Computed values

compound  space group  case  theory  result  observed
SrAl₂O₄  P6₁22  -  DFT (r2SCAN)  mean Bader atomic volume of strontium 17.9 Å3; mean Bader atomic volume of aluminum 3.5 Å3; mean Bader atomic volume of oxygen 17.7 Å3  -
BaBi₂O₄  C2/m  under biaxial strain of +1.2% in the (100) plane  r²SCAN+D3(BJ)-ATM  E_strain 1.192 meV/atom; average in-plane normal stress (+ tensile, − compressive) 0.816 GPa  -
VCr₃Ru₄Pt₃Be₃  Pmm2  -  DFT (r2SCAN)  heat of formation -0.3 eV/atom  -
CuInSiTe₄  I4̄  holes  HSE06 with spin–orbit coupling  thermopower S with 1e+18 carriers/cm³ at 900 K 654 μV/K; thermopower S with 1e+19 carriers/cm³ at 900 K 458 μV/K; thermopower S with 1e+20 carriers/cm³ at 900 K 276 μV/K; thermopower S with 1e+21 carriers/cm³ at 900 K 126 μV/K  -
NbCo₂B₄  Immm  -  DFT (PBEsol)  volume 8 Å³ per atom  -
Y₅Ir₂Au  I4/mcm  193Ir nuclear gamma resonance (NGR) spectrum  DFT (r2SCAN)  iridium isomer shift referenced to metallic iridium 2.55 mm/s  -
Hf₂Ru₃Ga  P4/mmm  -  DFT (r2SCAN)  R at λ = 450 nm 50 %; R at λ = 550 nm 48 %; R at λ = 633 nm 46 %; R at λ = 650 nm 46 %  -
Ni3Sn  P63/mmc  -  DFT (r2SCAN)  resistivity ρa at T = 300 K 17 μΩ·cm; resistivity ρc at T = 300 K 7.0 μΩ·cm  resistivity = 6.5 μΩ cm (single crystal, 300 K, resistivity with current along c)
ZnSbBO₅  C2/c  -  DFT (r2SCAN)  heat of formation -1.8 eV/atom  -
SrCu₃Ga  Imma  -  DFT (r2SCAN)  ratio of absorption cross-section to particle volume for a small sphere suspended in water at wavelengths of 400 to 700 nm 27 μm²/μm³; ratio of absorption cross-section to particle volume for a small sphere suspended in water at wavelengths of 700 to 1350 nm 4.0 μm²/μm³  -
Na₃Mg₄CdOF₁₁  Pm  -  r²SCAN+rVV10  magnetization M 0.0 μB per atom  -
Y₅Mg₄Ag  P4/mmm  -  DFT (r2SCAN)  K0 48 GPa  -
La2YSb3  Immm  -  r²SCAN+rVV10  rigidity modulus 35.0 GPa; Young modulus 87.9 GPa; Poisson coefficient 0.25; calculated density 6.13 g cm⁻³; bulk modulus B 59.6 GPa; universal anisotropy 1.4  -
Sr4NiTaO8  Cmmm  -  r²SCAN with spin–orbit coupling  magnetic polarization J (spin only) 0.06 T  -
FrGdW₂O₈  C2/c  -  r²SCAN+U  splitting between the top valence band and the next same-spin band 0.09 eV  -
Y8P3Te3Se  R-3m  -  r²SCAN+rVV10  mean interband ε″ (800–2500 nm) 17  -